First-principles data

CuBC4N4 [P-43m] by r2SCAN meta-GGA => constant-volume heat capacity (Cv, 50 K) 37 J/(mol K), constant-volume heat capacity (Cv, 100 K) 80 J/(mol K), constant-volume heat capacity (Cv, 200 K) 135 J/(mol K), constant-volume heat capacity (Cv, 298 K) 164 J/(mol K), constant-volume heat capacity (Cv, 600 K) 202 J/(mol K), constant-volume heat capacity (Cv, 1000 K) 223 J/(mol K)
TiPt3S3Te4Se [Cm] by PBEsol+DMFT => Sommerfeld coefficient γ 6.05 mJ/(mol K²)
SrIrO3 [C2/c] by r2SCAN meta-GGA => E_above_hull 79 meV atom⁻¹, cohesive energy per atom 5.25 eV/atom, electronic density of states at the Fermi level N(EF) 0.38 per eV per atom, unrenormalized Sommerfeld coefficient γ0 4.45 mJ/(mol K²), crystal density 8.07 g/cm^3, formation energy with SOC -1.784 eV/atom [measured: SrIrO3 (Pnma): Sommerfeld coefficient 3 mJ/(mol K²)]
Ba4YMn3O12 [R-3m] by r2SCAN+U => constant-volume heat capacity (Cv, 50 K) 92 J/(mol K), constant-volume heat capacity (Cv, 100 K) 198 J/(mol K), constant-volume heat capacity (Cv, 200 K) 336 J/(mol K), constant-volume heat capacity (Cv, 298 K) 406 J/(mol K), constant-volume heat capacity (Cv, 600 K) 470 J/(mol K), constant-volume heat capacity (Cv, 1000 K) 488 J/(mol K)
Cu10Sb3 with platinum occupying 8 out of 20 copper sites and zinc occupying 1 out of 6 antimony sites by r2SCAN meta-GGA (remark: it fails the test of stability) => relative volume change upon formation from the pure elements -10.25 %, formation enthalpy -0.1600 eV/atom, energy relative to competing phases 0.1438 eV/atom
Ag2PdRuF8 [P-1] by r2SCAN meta-GGA => entropy of lattice vibrations at 50 K 59 J/(mol K), entropy of lattice vibrations at 100 K 139 J/(mol K), entropy of lattice vibrations at 200 K 270 J/(mol K), entropy of lattice vibrations at 298 K 367 J/(mol K), entropy of lattice vibrations at 600 K 559 J/(mol K), entropy of lattice vibrations at 1000 K 708 J/(mol K)
TiSTe [P-6m2], on the lattice of MoSTe by PBEsol+DMFT => Sommerfeld coefficient γ 7.437 mJ/(mol K²)
La5BiAs4 [I4/mmm] by r2SCAN+rVV10 => E_above_hull 38 meV atom⁻¹, cohesive energy per atom 5.28 eV/atom, electronic density of states at the Fermi level N(EF) 0.06 per eV per atom, unrenormalized Sommerfeld coefficient γ0 1.4 mJ/(mol K²), crystal density 6.48 g/cm^3, formation energy with SOC -1.695 eV/atom
MnP-type RhGe by r2SCAN with the coupling to phonons => Sommerfeld coefficient γ (r2SCAN, SOC-corrected where applicable) 3.45 mJ/(mol K²) [measured: Sommerfeld coefficient 3.54 mJ/(mol K²) (below 6 K, from the heat capacity, on a polycrystal)]
Ti3Fe5B2 [P4/mbm] by r2SCAN meta-GGA => E_above_hull 169 meV atom⁻¹, cohesive energy per atom 5.27 eV/atom, electronic density of states at the Fermi level N(EF) 0.49 per eV per atom, unrenormalized Sommerfeld coefficient γ0 11.7 mJ/(mol K²), crystal density 6.78 g/cm^3
LaCo [P6_3/mmc] by r2SCAN meta-GGA => E_above_hull 0.0 meV atom⁻¹, cohesive energy per atom 4.40 eV/atom, electronic density of states at the Fermi level N(EF) 0.49 per eV per atom, unrenormalized Sommerfeld coefficient γ0 2.32 mJ/(mol K²), crystal density 7.02 g/cm^3
SrRuRhAs2 [I-4m2] by r2SCAN meta-GGA => E_above_hull 0.0 meV atom⁻¹, cohesive energy per atom 4.72 eV/atom, electronic density of states at the Fermi level N(EF) 0.36 per eV per atom, unrenormalized Sommerfeld coefficient γ0 4.20 mJ/(mol K²), crystal density 7.31 g/cm^3
marcasite-type OsP2 [Pnnm] by r2SCAN meta-GGA => constant-volume heat capacity (Cv, 50 K) 6.9 J/(mol K), constant-volume heat capacity (Cv, 100 K) 24.6 J/(mol K), constant-volume heat capacity (Cv, 200 K) 50.4 J/(mol K), constant-volume heat capacity (Cv, 298 K) 61.5 J/(mol K), constant-volume heat capacity (Cv, 600 K) 71.1 J/(mol K), constant-volume heat capacity (Cv, 1000 K) 73.5 J/(mol K) [measured: heat capacity 71.14 J/(mol K) (orthorhombic, 298 K)]
Ba4Bi2O [I4mm] by r2SCAN+rVV10 => entropy of lattice vibrations at 50 K 77.0 J/(mol K), entropy of lattice vibrations at 100 K 165.9 J/(mol K), entropy of lattice vibrations at 200 K 274.4 J/(mol K), entropy of lattice vibrations at 298 K 341.6 J/(mol K), entropy of lattice vibrations at 600 K 461.3 J/(mol K), entropy of lattice vibrations at 1000 K 550.2 J/(mol K)
Ni8Au [I4/mmm] by r2SCAN meta-GGA => E_above_hull 59 meV atom⁻¹, cohesive energy per atom 4.46 eV/atom, electronic density of states at the Fermi level N(EF) 1.28 per eV per atom, unrenormalized Sommerfeld coefficient γ0 27.09 mJ/(mol K²), crystal density 10.86 g/cm^3, formation energy with SOC 0.050 eV/atom
ZrCuAuIn [F-43m] by r2SCAN meta-GGA => E_above_hull 88 meV atom⁻¹, cohesive energy per atom 4.23 eV/atom, electronic density of states at the Fermi level N(EF) 0.33 per eV per atom, unrenormalized Sommerfeld coefficient γ0 3.12 mJ/(mol K²), crystal density 10.76 g/cm^3, formation energy with SOC -0.393 eV/atom
TaMo3 [P4/nmm] by r2SCAN meta-GGA => E_above_hull 0.0 meV atom⁻¹, cohesive energy per atom 6.35 eV/atom, electronic density of states at the Fermi level N(EF) 0.36 per eV per atom, unrenormalized Sommerfeld coefficient γ0 3.40 mJ/(mol K²), crystal density 12.04 g/cm^3, formation energy with SOC -0.144 eV/atom
bulk Au2Ga by r2SCAN meta-GGA => relative volume change upon formation from the pure elements -4.95 %, formation enthalpy -39.6 kJ/mol, energy relative to competing phases 2.64 kJ/mol, Young's modulus 87.0 GPa, bulk modulus of elasticity 122 GPa, G 32 GPa
CaAu8Ga2 [C2/m] by r2SCAN meta-GGA => E_above_hull 70 meV atom⁻¹, cohesive energy per atom 3.46 eV/atom, electronic density of states at the Fermi level N(EF) 0.25 per eV per atom, unrenormalized Sommerfeld coefficient γ0 6.6 mJ/(mol K²), crystal density 14.4 g/cm^3, formation energy with SOC -0.262 eV/atom
hexagonal FeInO3 [P6_3/mmc] by r2SCAN+U => entropy of lattice vibrations at 50 K 5.0 J/(mol K), entropy of lattice vibrations at 100 K 21.0 J/(mol K), entropy of lattice vibrations at 200 K 60.0 J/(mol K), entropy of lattice vibrations at 298 K 94.5 J/(mol K), entropy of lattice vibrations at 600 K 170.5 J/(mol K), entropy of lattice vibrations at 1000 K 231.5 J/(mol K)
BaPtPb3 [I4mm] by r2SCAN meta-GGA => E_above_hull 0.0 meV atom⁻¹, cohesive energy per atom 3.81 eV/atom, electronic density of states at the Fermi level N(EF) 0.34 per eV per atom, unrenormalized Sommerfeld coefficient γ0 4.00 mJ/(mol K²), crystal density 10.55 g/cm^3, formation energy with SOC -0.569 eV/atom
Ti2Cu3Ag3 [P2_1/m], 2 + 2 superlattice by PBEsol+DMFT => Sommerfeld coefficient γ 19.784 mJ/(mol K²)
La2Ni2Ga [P4/mbm] by PBEsol+DMFT => Sommerfeld coefficient γ 9.475 mJ/(mol K²)
tetragonal Fe2B [I4/mcm], at 16 GPa by PBEsol+DMFT => Sommerfeld coefficient γ 35.64 mJ/(mol K²) [measured: Fe2B (I4/mcm) at ambient pressure: Sommerfeld coefficient 10.641 mJ/(mol K²)]
SnTaS3 [Pnma] by r2SCAN+rVV10 => E_above_hull 62 meV atom⁻¹, cohesive energy per atom 5.08 eV/atom, electronic density of states at the Fermi level N(EF) 0.38 per eV per atom, unrenormalized Sommerfeld coefficient γ0 4.45 mJ/(mol K²), crystal density 6.09 g/cm^3, formation energy with SOC -0.870 eV/atom
Cu3In7 [Im-3m] by r2SCAN meta-GGA => E_above_hull 67 meV atom⁻¹, cohesive energy per atom 2.85 eV/atom, electronic density of states at the Fermi level N(EF) 0.37 per eV per atom, unrenormalized Sommerfeld coefficient γ0 8.7 mJ/(mol K²), crystal density 7.89 g/cm^3
Tl5Hg2I4Br5 [I4/mcm] by r2SCAN+rVV10 => entropy of lattice vibrations at 50 K 286 J/(mol K), entropy of lattice vibrations at 100 K 520 J/(mol K), entropy of lattice vibrations at 200 K 782 J/(mol K), entropy of lattice vibrations at 298 K 939 J/(mol K), entropy of lattice vibrations at 600 K 1218 J/(mol K), entropy of lattice vibrations at 1000 K 1421 J/(mol K)
BaMg3Pt [Pm-3m] by r2SCAN meta-GGA => E_above_hull 33 meV atom⁻¹, cohesive energy per atom 3.05 eV/atom, electronic density of states at the Fermi level N(EF) 0.46 per eV per atom, unrenormalized Sommerfeld coefficient γ0 5.45 mJ/(mol K²), crystal density 4.92 g/cm^3, formation energy with SOC -0.471 eV/atom
PdAu2F8 [P2_1/c] by r2SCAN meta-GGA => entropy of lattice vibrations at 50 K 41 J/(mol K), entropy of lattice vibrations at 100 K 107 J/(mol K), entropy of lattice vibrations at 200 K 219 J/(mol K), entropy of lattice vibrations at 298 K 305 J/(mol K), entropy of lattice vibrations at 600 K 478 J/(mol K), entropy of lattice vibrations at 1000 K 615 J/(mol K)
Am [Fm-3m] by r2SCAN meta-GGA => E_above_hull 0.0 meV atom⁻¹, cohesive energy per atom 2.29 eV/atom, electronic density of states at the Fermi level N(EF) 1.01 per eV per atom, unrenormalized Sommerfeld coefficient γ0 2.39 mJ/(mol K²), crystal density 11.96 g/cm^3, formation energy with SOC 0.010 eV/atom [measured: density 13.65 g/cm³ (β, fcc, phase stable at 793-1004 C, X-ray density); Am (P63/mmc): cohesive energy 284 kJ/mol (0 K), Sommerfeld coefficient 3 mJ/(mol K²) (approximate)]
Li3U2PuS6 [C2/m] by r2SCAN meta-GGA => E_above_hull 37 meV atom⁻¹, cohesive energy per atom 4.85 eV/atom, electronic density of states at the Fermi level N(EF) 0.21 per eV per atom, unrenormalized Sommerfeld coefficient γ0 6.0 mJ/(mol K²), crystal density 6.04 g/cm^3, formation energy with SOC -1.777 eV/atom
Ba3Mn2O8 [R-3m] by harmonic phonons (r2SCAN, with PBEsol+U's Born charges) => r2SCAN first phonon gap ω_top/ω_bottom (no gap = 1) 1.39, r2SCAN-calculated energy of zero-point motion 59.2 meV atom⁻¹, phonon entropy at 298 K calculated with r2SCAN 341 J/(mol K), r2SCAN harmonic phonon heat capacity at 298 K 257 J/(mol K)